Computed values

Cu$_{2}$MnSiS$_{4}$ (Pmn2$_{1}$) by r2SCAN meta-GGA => max. atomic-sphere spin moment m$_{s}$ 4.17 Bohr magnetons, energy of the most stable non-altermagnetic spin configuration with respect to the most stable altermagnetic one -5.4 meV per magnetic atom [experiment: ordered moment 4.1 μB (for Mn, give or take 0.1, at 2 K, by neutron diffraction, on a powder)]
MoF5 (Pbcm) by r2SCAN+U+rVV10 => max. atomic-sphere spin moment m$_{s}$ 0.49 Bohr magnetons, energy of the most stable non-altermagnetic spin configuration with respect to the most stable altermagnetic one -0.1 meV per magnetic atom
Li$_{4}$MnCr$_{3}$O$_{8}$ (C2/m) by r2SCAN+U => max. atomic-sphere spin moment m$_{s}$ 3.34 Bohr magnetons
MgCoMnO$_{4}$ (P2/m) by r2SCAN+U => max. atomic-sphere spin moment m$_{s}$ 2.68 Bohr magnetons
SrAg$_{5}$F$_{8}$ (I-4m2) by r2SCAN meta-GGA => max. atomic-sphere spin moment m$_{s}$ 0.39 Bohr magnetons
NiIrSbO$_{6}$ (P4$_{2}$nm) by r2SCAN+U => max. atomic-sphere spin moment m$_{s}$ 1.67 Bohr magnetons, energy of the most stable non-altermagnetic spin configuration with respect to the most stable altermagnetic one -28 meV per magnetic atom
SrMnGe (P4/nmm) by r2SCAN meta-GGA => max. atomic-sphere spin moment m$_{s}$ 4.03 Bohr magnetons [experiment: ordered moment 3.29 μB (powder, for Mn, neutron diffraction)]
Cr$_{5}$Rh$_{6}$Ir (Immm) by r2SCAN meta-GGA => max. atomic-sphere spin moment m$_{s}$ 2.88 Bohr magnetons